First-principles data

Compound & Space group & System & Theory & Remark & Result & measured \\
\hline
Na3TaSSe3 & R3m, #160 & - & PBEsol & - & conduction-band effective mass 2.13 m_e & - \\
Aurivillius-phase SrBi2Ta2O9 & Cmc21 & interstitial H, in the growth that favours it most & r2SCAN with HSE06 band edges & further charges may be stable & defect formation energy E^f for a mid-gap Fermi level -0.21 eV & - \\
BaMg2Si2O7 & C2/c, #15 & at 300 K & r2SCAN & - & median vg of heat-carrying phonons 2.9 km/s & - \\
ordered Hf0.25Ti0.75NBr & Pm, #6 & - & r2SCAN0+SOC & - & theoretical bandgap energy 2.47 eV & - \\
Tb3CuSnS7 & P63, #173 & - & HSE06 & 4f levels left out & theoretical bandgap energy 2.56 eV & - \\
chalcopyrite CuAlS2 & I-42d & +3% uniaxial strain along [001] & PET-MAD-S 1.6 (machine-learned potential) & - & atomic volume 18.5 A^3/atom & unstrained CuAlS2 (I-42d): volume 18.57 Å³/atom (diffraction) \\
CsK3I4 & P2/c & - & r2SCAN+rVV10 & - & mean atoms-in-molecules (AIM) basin volume for Cs 40.5 Å3; mean atoms-in-molecules (AIM) basin volume for K 23.6 Å3; mean atoms-in-molecules (AIM) basin volume for I 63.9 Å3 & - \\
Cu2ZnF8 & P21/c, #14 & - & r2SCAN & - & elastic constant C11 91.1 GPa; elastic constant C12 22.9 GPa; elastic constant C13 45.1 GPa; elastic constant C22 49.7 GPa; elastic constant C23 26.6 GPa; elastic constant C33 111 GPa & - \\
La6Sn2Si(011) & Amm2, #38 & La termination above Si & r2SCAN & - & WF 2.52 eV & - \\
delafossite CuCoO2 & R-3m, #166 & - & r2SCAN+U & - & magnitude of the Co quadrupole coupling constant 3.09 MHz; highest Co NQR frequency 0.661 MHz; zz component of the O electric-field-gradient tensor in its principal axis system 1.76 ×10²¹ V/m²; EFG asymmetry parameter η at the O site 0.00; magnitude of the O quadrupole coupling constant 1.09 MHz; highest O NQR frequency 0.327 MHz & - \\
Fe3Ir & P4/mmm, #123 & +3.6% biaxial strain in the (001) plane & WC & - & magnetic moment 2.13 Bohr magnetons per atom & - \\
a-HfO2-La2O3-SiO2-BaO (16.3 mol% La2O3, 9.3 mol% SiO2 and 7 mol% BaO, balance HfO2) & - & - & r2SCAN+rVV10 & a learned potential made the glass & 300 K min. thermal conductivity (Cahill-Pohl) 0.80 W/m-K; high-temperature limit of the Cahill-Pohl minimum thermal conductivity 0.87 W/m-K; speed of sound (longitudinal) 4.47 km/s; transverse sound velocity vt 2.35 km/s & - \\